Simulation summary

Compound & Symmetry & System & Method & Remark & Result & lab value \\
\hline
CsMnS₃Ti & P-1 & - & r²SCAN shifted to the HSE06 gap & - & calculated onset above band gap 0.16 eV; direct absorption at 589 nm 8.7 per μm; efficiency of an ideal solar cell 0.5 μm thick by direct absorption 22.1 % & - \\
Mn₃Se₂Sn₂ & R-3m & - & r2SCAN & - & electrons per atom (filled shells, Mn 3d) 5.6; band centre from the Fermi level (filled shells, Mn 3d) -3.24 eV; electrons per atom (filled shells, Sn 5s) 1.7; band centre from the Fermi level (filled shells, Sn 5s) -7.33 eV; electrons per atom (filled shells, Sn 5p) 2.8; band centre from the Fermi level (filled shells, Sn 5p) -2.95 eV & - \\
iron disilicide (FeSi₂) & Cmce & (100)-plane biaxial strain: +3%, cell clamped out of plane & TASK & - & hole mass (harmonic mean over directions) 0.276 m_e & unstrained FeSi2 (Cmce): hole mass = 0.9 m_e (multi-band fit to Udono's measured conductivity) \\
ScRh2Si3 & I4/mmm & - & r2SCAN & - & colour CIELAB (L*) 72; colour CIELAB (a*) 5; colour CIELAB (b*) 0.00; colour CIELAB (C*) 5 & - \\
ScHf5Si4 & P4/m & - & r2SCAN & - & magnetisation 0.050 T; spin polarisation at Fermi level 0.0 % & - \\
BCaNi₄ & P6/mmm & - & PBEsol+DMFT at 600 K with a fixed double counting & - & magnetic ions' share of the states at the poorer edge of the gap by DMFT, taken as 0 if there is no gap or a wide band sets it 0.00 % & - \\
Eu₅Ge₃ & I4/mcm & - & r2SCAN & - & magnetisation 1.77 T; spin polarisation at Fermi level 88 % & - \\
Co13Pt2 & P-1 & - & r2SCAN & - & volume 12 Å³/atom & - \\
GePd₃Sr₂(10-11) & R-3m & top layer Sr, then Pd₂Ge & r2SCAN & - & work function 2.0 eV & - \\
Ge₂MgO₅ & P-1 & Ge_{Mg} & DD-RSH-CAM & further charges may be stable & transition level above valence band (+2/0) 4.40 eV; transition level below conduction band (+2/0) 2.01 eV & - \\
B₄FeO₇ & P2₁/m & evaluated at temperature T = 600 K & r²SCAN+U & - & cubic forces at classical thermal displacements percent of harmonic 14; four phonon percent of heat carrying phonons scattering 10; tunnelling percent of conductivity 21 & - \\
AsClS₂Sr₄ & I4/mmm & - & HSE06 & - & calculated least direct gap 1.88 eV; calculated band gap with spin-orbit coupling 1.81 eV & - \\
Au₆GeMn & I4/mmm & - & r2SCAN & - & states at the Fermi level per eV per atom of its element (Mn 3d) 0.29; states at the Fermi level per eV per atom of its element (Au 5d) 0.077; states at the Fermi level per eV per atom of its element (Ge 4s) 0.087; states at the Fermi level per eV per atom of its element (Ge 4p) 0.39 & - \\
NaAuTe & F-43m & - & PET-MAD-S 1.6 (machine-learned potential) & without LO-TO splitting & highest zone-center phonon 186 cm-1 & - \\
O₃Sr₂Zn & Pnma & V_{Zn}, at the chemical potential limit most favorable to the defect & r²SCAN with HSE06 band edges & further charges may be stable & formation energy with Fermi level in mid gap 0.58 eV & - \\
CuC₆N₂H₄SCl & Ima2 & - & r²SCAN+rVV10 & - & energy above hull 294 meV/atom; cohesive energy 4.94 eV/atom; density 2.24 g/cm³ & - \\
AgBr₆Fr₂Pu & Fm-3m & - & r²SCAN+rVV10 & - & electron effective mass 9.00 m_e & - \\
Zr5MoZn4 & P4/mmm & - & r2SCAN & - & resistivity times mean free path along worst axis 37.5 ×10⁻¹⁶ Ω m² & - \\
BaCl₆Np & R-3 & - & r²SCAN+rVV10 & - & electron effective mass 31.00 m_e & - \\
Ni2Ru3 & R-3m & - & r2SCAN & without LO-TO splitting & highest zone-center phonon 247 cm-1 & - \\
C₂₂H₁₈Br₄O₄ & C2/m & - & r²SCAN+rVV10 & - & nearest neighbours (H–O) 0.98 Å; nearest neighbours (C–H) 1.08 Å; nearest neighbours (C–O) 1.23 Å; nearest neighbours (C–C) 1.36 Å; nearest neighbours (C–Br) 1.87 Å & - \\
stannite-type Cu₂GeTe₄Zn & - & - & r²SCAN+rVV10 & - & density 6.01 g/cm³; energy above competing phases 14 meV/atom; cohesive energy 3.21 eV/atom; states at Fermi level 0.04 per eV per atom & density = 6.067 g/cm³ (stannite, 300 K, X-ray) \\
Ga₄Mg₂Nb & I4/mmm & - & r2SCAN & - & permittivity at 633 nm (ε1) 3.9; permittivity at 633 nm (ε2) 15 & - \\
Fm-3m Ir2P(111) on Fm-3m SrTe(100) & - & - & r²SCAN+rVV10 & this method failed a lab check: work of separation & work of separation 1.24 J/m² & - \\
tantalum monophosphide (TaP) & I4₁md & Taᵢ (q = 0), 36-atom supercell & r2SCAN & - & largest shift of a host atom 1.665 Å & - \\
C₁₂H₁₃CsO₉ & P-1 & - & HSE06 & - & calculated least direct gap 5.61 eV; calculated band gap with spin-orbit coupling 5.57 eV & - \\
Mo₂N(001) [I4₁/amd]/Zn₂SnO₄(001) [Imma] [spinel (100)] & - & - & r²SCAN+rVV10 & this method failed a lab check: work of separation & work of separation 2.82 J/m² & - \\
Y3ZrAs4 & Cmmm & Bi substituting for As (next to 4 Y and 2 Zr), 1 in 16 & HSE06 & - & density of states within about 0.4 eV of the Fermi level 0.218 states/eV per atom & - \\
potassium hexachlororhenate(IV) (K₂ReCl₆) & P4/mnc & - & r²SCAN+rVV10 & - & electron effective mass 1.90 m_e & - \\
silver(I) tellurite (Ag₂TeO₃) & C2/m & - & r²SCAN+rVV10 & - & formation energy -0.6 eV/atom & - \\
Ge₂Si₂Sr₃ & Immm & - & r2SCAN & - & interband ε2 (0.5 eV) 25; interband ε2 (0.75 eV) 27; interband ε2 (1 eV) 17; interband ε2 (1.25 eV) 9.4; interband ε2 (1.5 eV) 5.9; interband ε2 (2 eV) 5.5 & - \\
FHfKSe₂ & P2₁/m & - & r²SCAN+rVV10 & - & electron mass (along b) 0.23 m_e; electron mass (along c) 4.2 m_e & - \\